1. Fe4Mn8Y (space group Cm): r2SCAN largest atom-resolved magnetic moment 3.59 Bohr magnetons, saturation magnetic polarisation Js 0.09 T, absolute value of the spin polarization at EF 11 %, energy by which FM order is favored over the best competing order -165 meV per magnetic atom
2. alpha-quartz SiO2: PBEsol atomic volume 12.9 A^3/atom [measured: volume = 12.55 Å³/atom (diffraction)]
3. BiRh6As4 (space group P-6m2): r2SCAN density ρ 10.79 g/cc, energy relative to competing phases 85 meV per atom, cohesive energy per atom 4.63 eV/atom, DOS at EF 0.53 per eV per atom
4. Cd3Y (space group Fm-3m), at a pressure of 2 GPa: optB88-vdW atomic volume 22.7 A^3/atom [measured: Cd3Y (Fm-3m) at ambient pressure: volume = 25.45 Å³/atom (diffraction)]
5. CrNi3B5 (space group Cmcm): r2SCAN largest atom-resolved magnetic moment 1.72 Bohr magnetons, saturation magnetic polarisation Js 0.00 T, absolute value of the spin polarization at EF 0.0 %, energy by which FM order is favored over the best competing order -57 meV per magnetic atom
6. SrAgTeF (space group P4/nmm): r²SCAN+rVV10 density ρ 6.38 g/cc, energy relative to competing phases -25 meV per atom, cohesive energy per atom 4.30 eV/atom
7. Sn2Rb2O3 (space group I213): PBE atomic volume 24.5 A^3/atom [measured: Sn2Rb2O3 (R-3m): volume = 23.07 Å³/atom (diffraction)]
8. Pt2DySi2 (space group I4/mmm): r2SCAN density ρ 11.88 g/cc, energy relative to competing phases 72 meV per atom, DOS at EF 0.52 per eV per atom
9. hexagonal La2O3 (space group P-3m1): r²SCANh computed energy band gap 5.11 eV [measured: band gap = 6.0 eV (approximate)]
10. Mn2CaF6 (space group Immm): HSE06 computed energy band gap 5.87 eV
11. wurtzite InN, at a pressure of 10 GPa: PBEsol relative volume change -6.149 %
12. CsCl-type ScCu: PBEsol mean density of states in a window of roughly ±0.2 eV centred on EF 0.656 states/eV per atom, ⟨vF⟩ 4.993 10⁵ m/s, G_Hill 45.07 GPa, modulus of elasticity (Hill average) 117.7 GPa, elastic stiffness coefficient c11 147.1 GPa, elastic stiffness coefficient c12 78.02 GPa